Ru<sub>2</sub>Ta (space group Immm) was studied in r2SCAN, where its crystallographic density D<sub>x</sub> equals 14.10 g/cc, its cohesive energy equals 6.90 eV per atom and its DOS at the Fermi level equals 1.28 per eV per atom.
Within r²SCAN+U fit to orders, MnF<sub>3</sub> (space group C2/c) is found to have a spin-wave bandwidth from exchange constants fitted to magnetic orderings of 57 meV, a Curie-Weiss temperature from energy mapping of 213 K and a spin wave stiffness coefficient from exchange constants fitted to spin configurations of 52 meV Å². In experiments on it, the Curie-Weiss temperature is 8 K.
Within PBEsol, WGeV (space group I4mm) is found to have a density of states N(E) averaged over approximately E<sub>F</sub> ± 0.2 eV of 0.909 states/eV per atom, a mean Fermi speed of 3.357 10⁵ m/s, a Voigt–Reuss–Hill shear modulus of 88.73 GPa, an E<sub>VRH</sub> of 235.1 GPa, a second-order elastic constant C<sub>11</sub> of 323.0 GPa and a second-order elastic constant C<sub>12</sub> of 167.5 GPa.
Within PBEsol, Ca2N (space group R-3m) is found to have a (ρλ)_ab of 21.91 10⁻¹⁶ Ω m² and a ρλ along the c-axis of 249.2 10⁻¹⁶ Ω m².
Within SevenNet-0 (machine-learned potential), rhombohedral Sb (biaxially strained by +2% in the (0001) plane, cell otherwise fixed) (remark: without LO-TO splitting) is found to have a maximum zone-center phonon frequency (no LO-TO splitting) of 131 cm^-1. In the lab, unstrained Sb (A7 (Sb-I), R-3m) shows a highest zone-centre phonon of 149.8 cm⁻¹ (300 K, Raman spectroscopy).
Within revPBE, hcp Ag (space group P6<sub>3</sub>/mmc) (uniaxial strain ∥ [1-100]: +1%) (remark: doubtful) is found to have a strain energy per atom of 0.552 meV/atom.
Ti2HgCBi2 (space group P63/mmc) was studied in r2SCAN, where its crystallographic density D<sub>x</sub> equals 9.36 g/cc, its signed distance to the hull of all other phases (positive above) equals 10 meV/atom, its cohesive energy equals 4.11 eV per atom and its DOS at the Fermi level equals 0.37 per eV per atom.
Within Tersoff (force field), ZnO (space group F-43m) (-1.2% biaxial strain in the (001) plane) is found to have a minimum optical phonon frequency ω<sub>min</sub> at the Γ point (imaginary modes negative) of 633.5 cm^-1.
LaSi<sub>2</sub>Ge<sub>2</sub> (space group P-3m1) (cell parameters taken from LaAl<sub>2</sub>Ge<sub>2</sub>) was studied in PBEsol, where its density of states N(E) averaged over approximately E<sub>F</sub> ± 0.2 eV equals 0.564 states/eV per atom, its isotropically averaged Drude plasma energy equals 5.073 eV, its ω<sub>p</sub> (basal plane) equals 5.102 eV, its Drude ħω_p (c-axis component) equals 5.014 eV, its product of resistivity and electron mean free path, averaged over directions equals 12.17 10⁻¹⁶ Ω m² and its (ρλ)_ab equals 11.97 10⁻¹⁶ Ω m².
Within r2SCAN, MgBaF<sub>4</sub> (space group Cmc2<sub>1</sub>) is found to have a hydrostatic piezoelectric coefficient d<sub>h</sub> of 6.4 pC/N, a lowest eigenvalue of the piezoelectric strain tensor d<sub>3jk</sub> (field along polar axis 3) of -4.7 pC/N and a largest shear component of the piezoelectric tensor d<sub>ij</sub> of 22.0 pC/N.
Y<sub>2</sub>RbF<sub>7</sub> (space group Cmmm) was studied in r2SCAN, where its net magnetic moment μ equals 0.00 μB per atom.
Within r2SCAN, K<sub>2</sub>ZrB<sub>2</sub>O<sub>6</sub> (space group R-3m) is found to have an E<sub>form</sub> of -2.85 eV per atom.
CrCs<sub>2</sub>O<sub>3</sub> (space group C2/m) was studied in r²SCAN+U, where its maximum magnetic moment on an individual atom equals 1.41 μB, its spontaneous magnetization equals 0.00 T and its energy advantage of parallel spin alignment over the best alternative arrangement equals -27 meV per magnetic atom.
CsMnTe2 (space group I-42d) was studied in PBE, where its net magnetic moment μ equals 0.00 μB per atom.
ordered Mg<sub>0.5</sub>Zn<sub>0.5</sub>Se (space group Cm) was studied in PBE+D3, where its conduction-band effective mass equals 0.15 m_0.
MgGeS<sub>3</sub> (space group R-3) was studied in PBEsol, where its Debye characteristic temperature from elastic data equals 393.5 K.
Within GFN1-xTB (tight binding), BN (space group Fmm2) (at 1 GPa) is found to have a conduction-band effective mass of 0.91 m_0.
Within PBEsol, K<sub>2</sub>Te (space group Fm-3m) (uniaxial strain ∥ [001]: +2%) is found to have a minimum optical phonon frequency ω<sub>min</sub> at the Γ point (imaginary modes negative) of 104.0 cm^-1.
HfNbBe2B2 (space group P63/mmc) was studied in r2SCAN, where its modulus of elasticity in shear equals 200.7 GPa and its elastic modulus (E) equals 457 GPa.
Within isotropic Eliashberg theory in PBEsol, YNb4TcRu4 (space group R-3m) is found to have a superconducting T<sub>c</sub> within the isotropic approximation to Eliashberg theory of 13.2 K.
SnSe–SnS mixed crystal with 40% SnS and Na impurities at a density of 10^20.3 cm⁻³ (growth conditions: 600 °C, anion share 0.9) was studied in HSE (33% exact exchange) defect energies in mass action (remark: in holes, at the solubility limit), where its base-10 logarithm of the doping limit per cm³ equals 19.96.
Within r²SCAN+rVV10, Ti<sub>2</sub>HgSi<sub>2</sub>N<sub>5</sub> (space group P-3m1) is found to have a volume per atom of 11.5 Å3/atom.
PbSc<sub>3</sub>Se<sub>4</sub> (space group Pm-3m) was studied in PBEsol, where its volume per atom equals 22.0 Å3/atom.
Within r²SCAN+rVV10, K3BiO4 (space group Pmn21) is found to have a volume per atom of 22.2 Å3/atom. In the lab, K3BiO4 (P-1) shows a volume of 18.71 Å³/atom (diffraction).